tetragonal LaNi2P2 (space group No. 139) by PBEsol → elastic stiffness c33 182.8 GPa, elastic stiffness c44 110.5 GPa, Poisson's ratio (Hill) 0.244, longitudinal wave velocity of the polycrystalline aggregate 5.973 km/s, polycrystalline shear wave velocity 3.473 km/s, Debye temperature from elastic constants 466.1 K; vs experimental value: Debye temperature = 426 K (ThCr2Si2-type body-centred tetragonal, ceramic, calorimetric, low-temperature heat capacity)
hexagonal TiNb2CN2 (space group No. 187) by PBEsol → elastic stiffness c33 786.4 GPa, elastic stiffness c44 119.6 GPa, ħω_p (directional average) 4.221 eV, intraband plasma energy for polarisation parallel to the basal plane 4.435 eV, free-carrier plasma energy in the c direction 3.754 eV, directionally averaged resistivity–mean free path product 9.247 10⁻¹⁶ Ω m²
InGaN2 (space group P3m1) by PBEsol → elastic stiffness c33 309.0 GPa, elastic stiffness c44 60.20 GPa, Poisson's ratio (Hill) 0.299, HV (empirical estimate) 10.80 GPa, longitudinal wave velocity of the polycrystalline aggregate 6.151 km/s, polycrystalline shear wave velocity 3.296 km/s
trigonal Ta3MoC2 (space group No. 156) by PBEsol → elastic stiffness c33 511.8 GPa, elastic stiffness c44 128.6 GPa, ħω_p (directional average) 4.179 eV, intraband plasma energy for polarisation parallel to the basal plane 4.032 eV, free-carrier plasma energy in the c direction 4.460 eV, directionally averaged resistivity–mean free path product 16.91 10⁻¹⁶ Ω m²
wurtzite zinc(II) sulfide (space group No. 186), uniaxial strain ∥ [0001]: +0.8% by PBEsol → elastic stiffness c33 150.1 GPa, elastic stiffness c44 28.29 GPa, strain energy per atom 0.315 meV/atom, applied uniaxial stress (σ > 0 for tension) 0.995 GPa, Poisson's ratio (Hill) 0.309, longitudinal wave velocity of the polycrystalline aggregate 5.416 km/s; vs experimental value: unstrained ZnS (F-43m): longitudinal speed of sound = 5.4 km/s (from the elastic moduli and density); unstrained ZnS (P63mc): C33 = 140 GPa (single crystal, ultrasonic), C44 = 28.6 GPa, Poisson's ratio = 0.31 (single crystal)
tetragonal platinum monosulfide (space group No. 131), under an applied pressure of 5 GPa by PBEsol → elastic stiffness c33 369.4 GPa, elastic stiffness c44 24.23 GPa, Poisson's ratio (Hill) 0.417, longitudinal wave velocity of the polycrystalline aggregate 4.461 km/s, polycrystalline shear wave velocity 1.680 km/s, Debye temperature from elastic constants 218.0 K
tetragonal ordered Ge0.25Si0.75 (space group No. 115) by PBEsol → elastic stiffness c33 146.6 GPa, elastic stiffness c44 71.36 GPa, Poisson's ratio (Hill) 0.224, HV (empirical estimate) 8.941 GPa, longitudinal wave velocity of the polycrystalline aggregate 7.260 km/s, polycrystalline shear wave velocity 4.329 km/s
rhombohedral RbO3Br (space group No. 160) by PBEsol → elastic stiffness c33 24.83 GPa, elastic stiffness c44 13.87 GPa, Poisson's ratio (Hill) 0.228, longitudinal wave velocity of the polycrystalline aggregate 3.066 km/s, polycrystalline shear wave velocity 1.820 km/s, Debye temperature from elastic constants 230.5 K
trigonal ordered Ga0.5Al0.5P (space group No. 156) by PBEsol → elastic stiffness c33 180.5 GPa, elastic stiffness c44 38.50 GPa, Poisson's ratio (Hill) 0.265, HV (empirical estimate) 7.212 GPa, longitudinal wave velocity of the polycrystalline aggregate 6.782 km/s, polycrystalline shear wave velocity 3.836 km/s
tetragonal ordered W0.75Mo0.25 (space group No. 123) by PBEsol → elastic stiffness c33 535.5 GPa, elastic stiffness c44 138.2 GPa, ħω_p (directional average) 7.700 eV, intraband plasma energy for polarisation parallel to the basal plane 7.695 eV, free-carrier plasma energy in the c direction 7.711 eV, directionally averaged resistivity–mean free path product 7.689 10⁻¹⁶ Ω m²
trigonal Hf2NbCN2 (space group No. 156) by r2SCAN → elastic stiffness c33 469.2 GPa, elastic stiffness c44 205.3 GPa, Poisson's ratio (Hill) 0.227, longitudinal wave velocity of the polycrystalline aggregate 6.633 km/s, polycrystalline shear wave velocity 3.941 km/s, Debye temperature from elastic constants 574.1 K
trigonal ordered Sc0.5In0.5N (space group No. 156), -1% biaxial strain parallel to (0001) by PBEsol → elastic stiffness c33 181.9 GPa, elastic stiffness c44 44.15 GPa, strain energy per atom 2.014 meV/atom, average of the two in-plane principal stresses (tension taken as positive) -2.202 GPa, Poisson's ratio (Hill) 0.355, longitudinal wave velocity of the polycrystalline aggregate 6.282 km/s
tetragonal NbTi3N4 (space group No. 123) by PBEsol → elastic stiffness c33 683.5 GPa, elastic stiffness c44 147.0 GPa, Poisson's ratio (Hill) 0.250, longitudinal wave velocity of the polycrystalline aggregate 9.392 km/s, polycrystalline shear wave velocity 5.421 km/s, Debye temperature from elastic constants 842.1 K
tetragonal B3N2As (space group No. 119), +1.6% biaxial strain parallel to (001) by PBEsol → elastic stiffness c33 479.3 GPa, elastic stiffness c44 240.0 GPa, strain energy per atom 6.937 meV/atom, average of the two in-plane principal stresses (tension taken as positive) 8.376 GPa, Poisson's ratio (Hill) 0.150, longitudinal wave velocity of the polycrystalline aggregate 10.68 km/s
AlB2-type zirconium boride by PBEsol → elastic stiffness c33 453.9 GPa, elastic stiffness c44 266.4 GPa, ħω_p (directional average) 4.465 eV, intraband plasma energy for polarisation parallel to the basal plane 4.539 eV, free-carrier plasma energy in the c direction 4.313 eV, directionally averaged resistivity–mean free path product 22.69 10⁻¹⁶ Ω m²; vs experimental value: C33 = 436 GPa (hexagonal), C44 = 247.5 GPa (single crystal, 300 K)
tetragonal CaNi2Si2 (space group No. 139) by PBEsol → elastic stiffness c33 183.0 GPa, elastic stiffness c44 67.53 GPa, Poisson's ratio (Hill) 0.284, longitudinal wave velocity of the polycrystalline aggregate 6.372 km/s, polycrystalline shear wave velocity 3.502 km/s, Debye temperature from elastic constants 472.0 K
TaZr2NbN4 (space group P-6m2) by PBEsol → elastic stiffness c33 593.5 GPa, elastic stiffness c44 148.7 GPa, Poisson's ratio (Hill) 0.261, longitudinal wave velocity of the polycrystalline aggregate 7.453 km/s, polycrystalline shear wave velocity 4.240 km/s, Debye temperature from elastic constants 630.3 K
rhombohedral copper aluminum telluride (space group No. 166) by r2SCAN → elastic stiffness c33 189.5 GPa, elastic stiffness c44 2.15 GPa, Poisson's ratio (Hill) 0.383
α-aluminium hydride, -0.75% biaxial strain parallel to (0001) by PBEsol → elastic stiffness c33 127.2 GPa, elastic stiffness c44 58.27 GPa, strain energy per atom 0.206 meV/atom, Poisson's ratio (Hill) 0.068, longitudinal wave velocity of the polycrystalline aggregate 8.174 km/s, polycrystalline shear wave velocity 5.564 km/s
wurtzite carborundum, +3% biaxial strain parallel to (0001) by PBEsol → elastic stiffness c33 489.2 GPa, elastic stiffness c44 148.6 GPa, strain energy per atom 32.35 meV/atom, average of the two in-plane principal stresses (tension taken as positive) 15.94 GPa, Poisson's ratio (Hill) 0.131, longitudinal wave velocity of the polycrystalline aggregate 11.59 km/s; vs experimental value: unstrained SiC (6H, P63mc): Poisson's ratio = 0.17; unstrained SiC (phase not stated): longitudinal speed of sound = 12200 m/s (ceramic, ultrasonic pulse-echo)
calcite CaCO3 (space group R-3c) by PBEsol → elastic stiffness c33 85.89 GPa, elastic stiffness c44 34.71 GPa, Poisson's ratio (Hill) 0.323, longitudinal wave velocity of the polycrystalline aggregate 6.764 km/s, polycrystalline shear wave velocity 3.458 km/s, Debye temperature from elastic constants 501.1 K; vs experimental value: C33 = 81.1 GPa (calcite, single crystal), C44 = 32.7 GPa (calcite, single crystal, 298 K), Poisson's ratio = 0.309 (295 K, Voigt-Reuss-Hill average of measured elastic constants), longitudinal speed of sound = 6660 m/s (calcite, isotropic average, natural mineral), transverse speed of sound = 3.425 km/s (calcite, 298 K, Hill average of single-crystal stiffnesses, ultrasonic pulse), Debye temperature = 494.5 K (calcite, single crystal, 298 K, from elastic constants, Hill average from single-crystal elastic constants, ultrasonic pulse)
hexagonal titanium diboride by PBEsol → elastic stiffness c33 476.3 GPa, elastic stiffness c44 275.6 GPa, Poisson's ratio (Hill) 0.119, longitudinal wave velocity of the polycrystalline aggregate 11.69 km/s, polycrystalline shear wave velocity 7.686 km/s, Debye temperature from elastic constants 1234 K; vs experimental value: C33 = 440 GPa (single crystal), C44 = 250 GPa (single crystal), Poisson's ratio = 0.11 (ceramic, hot pressed), longitudinal speed of sound = 11000 m/s (ceramic, hot-pressed armor-grade), transverse speed of sound = 7.53 km/s (polycrystal, 293 K, evaluation of measured elastic moduli), Debye temperature = 807 K (calorimetric, low-temperature heat capacity)
tetragonal ordered Zr0.5Hf0.5C (space group No. 123) by PBEsol → elastic stiffness c33 519.4 GPa, elastic stiffness c44 164.3 GPa, ħω_p (directional average) 3.260 eV, intraband plasma energy for polarisation parallel to the basal plane 3.258 eV, free-carrier plasma energy in the c direction 3.264 eV, directionally averaged resistivity–mean free path product 29.71 10⁻¹⁶ Ω m²
trigonal ordered Sc0.5Ga0.5N (space group No. 156), -2% biaxial strain parallel to (0001) by PBEsol → elastic stiffness c33 243.7 GPa, elastic stiffness c44 40.98 GPa, strain energy per atom 8.383 meV/atom, average of the two in-plane principal stresses (tension taken as positive) -5.151 GPa, Poisson's ratio (Hill) 0.352, longitudinal wave velocity of the polycrystalline aggregate 7.254 km/s
3R-silver indium oxide, under an applied pressure of 8 GPa by PBEsol → elastic stiffness c33 396.5 GPa, elastic stiffness c44 2.61 GPa, Poisson's ratio (Hill) 0.428
rhombohedral ordered Cd0.5Zn0.5S (space group No. 160) by PBEsol → elastic stiffness c33 123.2 GPa, elastic stiffness c44 20.61 GPa, Poisson's ratio (Hill) 0.344, longitudinal wave velocity of the polycrystalline aggregate 4.668 km/s, polycrystalline shear wave velocity 2.278 km/s, Debye temperature from elastic constants 272.3 K
hexagonal ordered Ge0.5Si0.5C (space group No. 187) by PBE+D3(BJ) → elastic stiffness c33 33.07 GPa, elastic stiffness c44 8.95 GPa, Poisson's ratio (Hill) 0.243
wurtzite gallium(III) nitride (space group No. 186), -1.5% biaxial strain parallel to (0001) by PBEsol → elastic stiffness c33 415.9 GPa, elastic stiffness c44 88.39 GPa, strain energy per atom 7.978 meV/atom, Poisson's ratio (Hill) 0.280, longitudinal wave velocity of the polycrystalline aggregate 7.508 km/s, polycrystalline shear wave velocity 4.151 km/s; vs experimental value: GaN (P63mc): Poisson's ratio = 0.23 (biaxial strain, survey of literature data, x-ray lattice strain); unstrained GaN (P63mc): longitudinal speed of sound = 7.8 km/s (from the single-crystal elastic constants), transverse speed of sound = 4.44 km/s (from the single-crystal elastic constants); unstrained GaN (wurtzite, P63mc): C33 = 381 GPa (single crystal, GaN substrate), C44 = 105 GPa
ScAlN2 (space group P3m1) by PBE → elastic stiffness c33 186.8 GPa, elastic stiffness c44 69.53 GPa, Poisson's ratio (Hill) 0.319, longitudinal wave velocity of the polycrystalline aggregate 8.569 km/s, polycrystalline shear wave velocity 4.420 km/s, Debye temperature from elastic constants 633.6 K
tetragonal calcium tungsten oxide (space group No. 141) by PBEsol → elastic stiffness c33 147.7 GPa, elastic stiffness c44 21.15 GPa, Poisson's ratio (Hill) 0.346, longitudinal wave velocity of the polycrystalline aggregate 4.648 km/s, polycrystalline shear wave velocity 2.253 km/s, Debye temperature from elastic constants 305.8 K; vs experimental value: CaWO4 (tetragonal, I41/a): Poisson's ratio = 0.31 (293 K, Hill average of single-crystal elastic constants), longitudinal speed of sound = 4.553 km/s (295 K, Hill average of single-crystal elastic constants), transverse speed of sound = 2.472 km/s (293 K, Hill average of single-crystal elastic constants), Debye temperature = 348.1 K (295 K, from elastic constants, Hill average of single-crystal elastic constants)
trigonal ordered Ga0.5Al0.5N (space group No. 156) by PBEsol → elastic stiffness c33 374.9 GPa, elastic stiffness c44 98.61 GPa, Poisson's ratio (Hill) 0.258, HV (empirical estimate) 16.98 GPa, longitudinal wave velocity of the polycrystalline aggregate 8.534 km/s, polycrystalline shear wave velocity 4.870 km/s
tetragonal WMoRhAl5 (space group No. 123) by r2SCAN → elastic stiffness c33 259.1 GPa, elastic stiffness c44 100.6 GPa, Poisson's ratio (Hill) 0.314, longitudinal wave velocity of the polycrystalline aggregate 6.077 km/s, polycrystalline shear wave velocity 3.162 km/s, Debye temperature from elastic constants 429.1 K